| Compound | Space group | Functional | Result | lab value |
|---|---|---|---|---|
| Sr6PdAg5 | Cmmm | r²SCAN | real part of the relative permittivity at 633 nm -0.02; absorptive part ε2 of the complex permittivity for 633 nm light 12 | - |
| La3Se4 | I-43d | r2SCAN+D3 | E_form -2.34 eV/atom | formation enthalpy = -1340 kJ/mol (298 K) |